First-principles data

Compound & Space group & Case & Method & Driving force to decompose in water at pH 7 and 1.23 V [eV per atom] & Share of its atoms other than O and H that dissolve or leave as gas at pH 7 and 1.23 V [%] & Volume of the solids with oxygen that it turns into at pH 7 and 1.23 V, over its own \\
\hline
hexagonal RuOs3 & P6_3/mmc & pH: 7 & a Pourbaix diagram (r2SCAN, with tabulated energies of ions and oxides) & 3.27 & 75 & 0.6 \\